Researchers measured Ag15P4S16Cl3 (I-43d, 152 atoms per cell, diffraction) and found that its unit cell volume is 3267 Å³, or 21.49 Å³ per atom.
Researchers measured Na3PuO4 (Fmmm, Z = 8, 298 K, diffraction) and found that its unit cell volume is 852.4 Å³, or 13.32 Å³ per atom.
When N2H6Cl2 (solid, Pa-3, Z = 4, cubic) is measured, the unit cell volume is 491.2 Å³, or 12.28 Å³ per atom.
When AgNd3SiS7 (hexagonal, P63, Z = 2) is measured, the unit cell volume is 512 Å³, or 21.33 Å³ per atom.